DFT results

| formula | space group | case | functional | result | measured |
|---|---|---|---|---|---|
| BaSb3 | C2/m | Ge substituting for Sb (3-fold site), 1 in 24 | SOGGA | energy of substitution 0.29 eV | - |
| AuCuPd<sub>2</sub> | P4/mmm | - | DFT-r2SCAN | number of electrons in occupied 4d states per Pd atom 9.4; occupied Pd 4d band center relative to the Fermi level -2.32 eV; number of electrons in occupied 3d states per Cu atom 9.8; occupied Cu 3d band center relative to the Fermi level -2.05 eV; number of electrons in occupied 5d states per Au atom 9.7; occupied Au 5d band center relative to the Fermi level -4.26 eV | - |
| BeSi2O5 | Pnma | - | DFT-r2SCAN | total magnetic moment per atom 0.00 μB/atom | - |
| BCoZn | Cmcm | - | DFT-r2SCAN | average volume per atom 9.8 Å³ per atom | - |
| C22H12F8N6NiO2 | P-1 | - | r²SCAN+rVV10 | mean atoms-in-molecules (AIM) charge on Ni 1.01 e; mean atoms-in-molecules (AIM) charge on C 0.59 e; mean atoms-in-molecules (AIM) charge on O -1.20 e; mean atoms-in-molecules (AIM) charge on N -1.27 e; mean atoms-in-molecules (AIM) charge on H 0.11 e; mean atoms-in-molecules (AIM) charge on F -0.67 e | - |
| Ba2Sn3Bi2 | C2/m | - | r²SCAN+rVV10 | elastic constant C<sub>44</sub> 10.0 GPa; elastic constant C<sub>55</sub> 10.5 GPa; elastic constant C<sub>66</sub> 1.5 GPa; elastic constant C<sub>15</sub> -11.8 GPa; elastic constant C<sub>25</sub> 3.6 GPa; elastic constant C<sub>35</sub> -2.7 GPa | - |
| Pd<sub>12</sub>Sc<sub>3</sub>Sn | P4/mmm | - | DFT-r2SCAN | average atomic basin volume of scandium from Bader analysis 9.9 Å³; average atomic basin volume of palladium from Bader analysis 17.3 Å³; average atomic basin volume of tin from Bader analysis 15.4 Å³ | - |
| Co<sub>3</sub>V | P6<sub>3</sub>/mmc | - | DFT-r2SCAN | unit-cell edge length a 4.978 Å; c 12.136 Å | a = 5.032, c = 12.27 Å (diffraction) |